Simulation summary

crystal; space group; case; observed; functional; mean atomic volume [Å³ per atom]
cubic boron nitride; -; (110) in-plane biaxial strain of -2%; unstrained BN (F-43m): volume 5.91 Å³/atom (diffraction); WC; 6
silicon dioxide (SiO2); Imma, #74; -; SiO2 (P3221): volume 12.56 Å³/atom (diffraction); non-SCC DFTB (tight binding); 18
cubic strontium fluoride; -; -; volume 15.54 Å³/atom (diffraction); PET-OMAD-S (machine-learned potential); 16
L12 TiPd3; Pm-3m; +0.8% uniaxial strain along [001]; unstrained TiPd3 (Pm-3m): volume 13.94 Å³/atom (diffraction); MEAM (force field); 15
NiAl2; P-3m1, #164; -; -; DFT-PBE; 14
SrSm3C; Pm-3m, #221; -; -; DFT (r2SCAN); 30
LiNi4O5; I4/m; -; -; DFT (r2SCAN); 9
MgGa2Te4; R-3m, #166; -; -; vdW-DF3-opt2; 31
ScAlN2; P-4m2, #115; -; -; DFT (r2SCAN); 12
calcium peroxide (CaO2); Pnma, #62; -; -; hybrid DFT (HSE06); 13
CaZnSe2; P3m1, #156; -; -; DFT-PBEsol; 28
KNiRuO4; P2_1/m, #11; -; -; r2SCAN+U; 14
calcium hexafluorotitanate (CaTiF6); Fm-3m, #225; -; CaTiF6 (R-3m): volume 16.99 Å³/atom (diffraction); DFT (r2SCAN); 17
AgMgAlCl6; P312, #149; -; -; r2SCAN+rVV10; 23
LaCr2SiN; Cmcm; -; -; DFT (r2SCAN); 16
D022 titanium trialuminide; I4/mmm, #139; under an applied pressure of 1.5 GPa; -; DFT-PBE; 16
tin(II) sulfide (SnS); Cmmm, #65; -; SnS (Pnma): volume 24.19 Å³/atom (diffraction); DFT-PBE; 23
RuAs2O6; P-31m, #162; -; -; DFT (r2SCAN); 10
K2NbSbO6; R-3m; -; -; DFT (r2SCAN); 13
beta-alane; -; -; AlH3 (Pnnm): volume 9.52 Å³/atom (293 K, diffraction); DFT (r2SCAN); 11
LiMg2PCl2; P-3m1, #164; -; -; r2SCAN+rVV10; 22
Lu4V3MoO14; R-3m; -; -; r2SCAN+U; 11
LiTcO4; Fd-3m; -; -; DFT (r2SCAN); 13
Sn2NBr; C2/c; -; -; optB86b-vdW; 24